First-principles data

Task: estimate the r2SCAN result for Th(HSO4)2(SO4) [P-1].
Answer: Th 6d electron count per atom (filled states) 1.4, occupied Th 6d band center relative to the valence band maximum -5.25 eV, Th 5f electron count per atom (filled states) 0.5, occupied Th 5f band center relative to the valence band maximum -3.19 eV, H 1s electron count per atom (filled states) 0.4 and occupied H 1s band center relative to the valence band maximum -8.44 eV

Task: estimate the r2SCAN result for delta-erbium sesquisulfide [P2$_1$/m].
Answer: energy offset between the first and second valence bands 0.12 eV

Task: estimate the r2SCAN+rVV10 result for C$_{12}$H$_{14}$AgF$_6$N$_6$Sb [C2/c].
Answer: electron effective mass 6.20 mₑ

Task: estimate the r2SCAN result for Rb3Gd(BO3)2 [P-3m1].
Answer: average gadolinium spin moment with its induced spin polarisation included 7 Bohr magnetons

Task: estimate the r2SCAN+rVV10 result for Rb$_3$Ag$_2$CdCl$_9$ [P$\bar{3}$m1].
Answer: formation energy -1.49 eV/atom

Task: estimate the r2SCAN result for CuInAl$_4$S$_8$ [R3m].
Answer: modulus of elasticity in shear 44.4 GPa, elastic modulus 115 GPa, ν 0.29, ρ 3.48 g/cm3, inverse volume compressibility 91.8 GPa and universal anisotropic index 1.0

Q: What does r2SCAN give for Sr2Pt4P3 [I-4m2]?
A: The incompressibility is 128 GPa.

Q: What does r2SCAN with spin–orbit coupling give for TaPtAl [F$\bar{4}$3m]?
A: The r2SCAN+SOC band gap is 0.71 eV.

Q: What does PBEsol give for In$_2$SnTeO$_8$ [Cmmm]?
A: The volume per atom is 12.5 Å3/atom.

Q: What does r2SCAN+rVV10 give for SrBi [C2/m]?
A: The ρλ along the worst axis is 161 ×10⁻¹⁶ Ω m².

Q: What does PET-OMAD-S (machine-learned potential) give for Mg2Sc2Pt3 [R-3m] (-1.5% biaxial strain in the (0001) plane)?
A: The volume per atom is 18.0 Å3/atom.

Task: estimate the r2SCAN result for Sc$_2$Pt$_3$ [Fdd2].
Answer: shortest Sc–Pt distance 2.70 Å

Task: estimate the GW (G₀W₀@r2SCAN) result for scrutinyite-type stannic oxide.
Answer: calculated band gap 3.60 eV
As measured, SnO2 (Pbcn) has a band gap of 3.74 eV (film, optical transmission).

Task: estimate the r2SCAN result for CaPt$_7$Bi$_2$P$_2$ [I4/mmm].
Answer: spectral width of the hyperbolic regime 0.00 eV and mean imaginary dielectric constant ε₂ due to interband transitions at wavelengths of 800 to 2500 nm 41

Task: estimate the r2SCAN result for AgAu4Zn2Al [R-3m].
Answer: interband ε$_2$ at 0.5 eV 34, interband ε$_2$ at 0.75 eV 31, interband ε$_2$ at 1 eV 21, interband ε$_2$ at 1.25 eV 14, interband ε$_2$ at 1.5 eV 13 and interband ε$_2$ at 2 eV 15

Task: estimate the r2SCAN result for Li$_2$CuBrCl$_2$ [Cmc2$_1$].
Answer: effective hole mass along the crystallographic c axis 5.3 mₑ and b-axis hole mass m$_h$,b 48 mₑ

Task: estimate the r2SCAN+rVV10 result for cubic TiN (100)/P-AuBr (001).
Answer: shortest film–substrate distance 2.91 Å and potential step due to the interface dipole -1.15 eV

Q: What does r2SCAN give for LaRhAu$_2$ [I4/mmm]?
A: The real part of the relative permittivity at 633 nm is 5.4 and the Im(ε) at 633 nm is 31.

Q: What does HSE06 with spin–orbit coupling give for holes in Ag$_5$(AsO$_4$)F$_2$ [Amm2]?
A: The thermopower S with 1e+18 carriers/cm³ at 900 K is 671 μV/K, the thermopower S with 1e+19 carriers/cm³ at 900 K is 567 μV/K, the thermopower S with 1e+20 carriers/cm³ at 900 K is 369 μV/K and the thermopower S with 1e+21 carriers/cm³ at 900 K is 169 μV/K.

Q: What does N12-SX give for Sc2Al3P3S3 [Pmm2]?
A: The calculated minimum direct band gap is 2.923 eV.

Q: What does r2SCAN give for Ag$_5$Ga$_6$O$_{12}$ [P$\bar{3}$m1]?
A: The modulus of elasticity in shear is 39 GPa and the elastic modulus is 108 GPa.

Q: What does r2SCAN+rVV10 give for a Mo$_{0.25}$W$_{0.75}$Se$_2$/ZrS$_2$ van der Waals heterostructure?
A: The binding energy between the layers is 15.69 meV Å⁻², the interlayer spacing is 3.411 Å and the interface dipole barrier is -0.119 eV.

Task: estimate the r2SCAN result for Sc4Pt2AuZn [R-3m].
Answer: elastic constant C$_{11}$ 188 GPa, elastic constant C$_{12}$ 97.6 GPa, elastic constant C$_{13}$ 88.1 GPa, elastic constant C$_{33}$ 170 GPa, elastic constant C$_{44}$ 37.2 GPa and elastic constant C$_{14}$ -9.9 GPa

Task: estimate the r2SCAN+rVV10 result for Rb$_2$ZnP$_2$Se$_6$ [P$\bar{1}$].
Answer: m$_e$* at 27° from the (010) plane normal 0.49 mₑ, electron mass 17° off the c-axis 1.2 mₑ and m$_e$* at 11° from the (100) plane normal 2.3 mₑ